CaCu5-type LaNi5: theory against experiment

C13: calculated: revPBE+D3 93.3 GPa; optB88-vdW 91 GPa; vdW-DF2 74.2 GPa; rev-vdW-DF2 92.7 GPa; r²SCAN 96.4 GPa; r²SCAN+rVV10 100 GPa; HSE06+D3 81.6 GPa; rVV10 88.2 GPa; RPBE 77.1 GPa; PBE+D3 94.1 GPa; vdW-DF3-opt2 95.9 GPa; BEEF-vdW 78.8 GPa; HSEsol 84.1 GPa; GGA-PBE 87 GPa | measured: 84.8 GPa (hexagonal)
Young's modulus: calculated: HSEsol 152 GPa; revPBE 146 GPa; GGA-PBE 154 GPa; vdW-DF3-opt2 160 GPa; revPBE+D3 182 GPa; BLYP 122 GPa; BEEF-vdW 145 GPa; rVV10 151 GPa; PBE+D3 173 GPa; r²SCAN 164 GPa; RPBE 143 GPa; optB86b-vdW 163 GPa; HSE06+D3 164 GPa; B3LYP 122 GPa | measured: 162.8 GPa (0 K, resonant ultrasound)
C12: calculated: r²SCAN+rVV10 118 GPa; revPBE+D3 114 GPa; r²SCAN 114 GPa; GGA-PBE 107 GPa; rev-vdW-DF2 114 GPa; B3LYP 108 GPa; BLYP 98.3 GPa; PBE+D3 115 GPa; r²SCAN+D3 118 GPa; HSE06+D3 129 GPa; optB88-vdW 113 GPa; optB86b-vdW 116 GPa; vdW-DF3-opt2 116 GPa; revPBE 98.8 GPa | measured: 96.9 GPa (hexagonal)
Lattice constant a: calculated: HSE 4.993 Å; revTPSS 4.922 Å; vdW-DF-cx 4.93 Å; GGA-PBEsol 4.915 Å; vdW-DF2 5.15 Å; r²SCAN+D3 4.929 Å; LAK 5.081 Å; rVV10 5.036 Å; DFT-LDA 4.866 Å; MS2 4.941 Å; PBE+D3 4.936 Å; GGA-PBE 5 Å; r²SCAN 4.956 Å; HSE06+D3 4.818 Å | measured: 5.019 Å (CaCu5 type); 5.014 Å (CaCu5 type); 5.016 Å (CaCu5 type); 5.02 Å (CaCu5 type)
Formation energy: calculated: revTPSS -0.219 eV/atom; r²SCAN+D3 -0.23 eV/atom; DFT-LDA -0.274 eV/atom; PBE+D3 -0.267 eV/atom; PET-OMat-S (machine-learned potential) -0.282 eV/atom; the RPA on formation and cohesion (on r²SCAN's orbitals) -0.24 eV/atom; r²SCAN0 -0.232 eV/atom; GGA-PBEsol -0.265 eV/atom; RPBE -0.277 eV/atom; r²SCAN -0.235 eV/atom; HSE -0.282 eV/atom; r²SCANh -0.23 eV/atom; revPBE -0.277 eV/atom; GGA-PBE -0.278 eV/atom | measured: -161.4 kJ/mol, or -0.2788 eV/atom (formation enthalpy, 298 K, Al solution calorimetry)
Band gap: calculated: r²SCAN 0.00 eV; revTPSS 0.00 eV; DFT-LDA 0.00 eV; BEEF-vdW 0.00 eV; GGA-PBEsol 0.00 eV; PBEsol+DMFT 0.00 eV; optB88-vdW 0.00 eV; vdW-DF-C09 0.00 eV; RPBE 0.00 eV; vdW-DF 0.00 eV; PW91 0.00 eV; r²SCAN+rVV10 0.00 eV; GGA-PBE 0.00 eV; SCAN 0.00 eV | measured: 0 eV (Haucke compound, a metal, no gap)